Calculations on KI (potassium iodide) (Fm-3m) with PBE+D3 (remark: without LO-TO splitting) yield a highest-frequency Γ mode without LO–TO splitting of 105 cm-1. Experiment gives KI (Fm-3m) a highest zone-centre phonon of 101 cm⁻¹ (film, far-infrared transmission).
Calculations on a (110) slab of Ti6Ga2O (Fm-3m) with r²SCAN yield a surface energy per unit area of 2.2 J m-2.
Calculations on electrons in Cs3BAs2 (C2/c) with r2SCAN + SOC yield an absolute Seebeck coefficient S(T = 600 K) at doping level N = 1e+18 cm⁻³ of -623 μV/K, an absolute Seebeck coefficient S(T = 600 K) at doping level N = 1e+19 cm⁻³ of -426 μV/K, an absolute Seebeck coefficient S(T = 600 K) at doping level N = 1e+20 cm⁻³ of -236 μV/K and an absolute Seebeck coefficient S(T = 600 K) at doping level N = 1e+21 cm⁻³ of -74 μV/K.
Calculations on Sr3UO6 (P21/c) with r²SCAN yield a frequency of the most intense Raman mode of 710 cm-1, a strongest Raman peak area as % of total spectral area of 36, a Raman scattering efficiency of the most intense mode of 180 ×10⁻⁹ per cm per sr, a total Raman scattering efficiency of 490 ×10⁻⁹ per cm per sr and an average high-frequency dielectric constant ε_∞ of 3.74.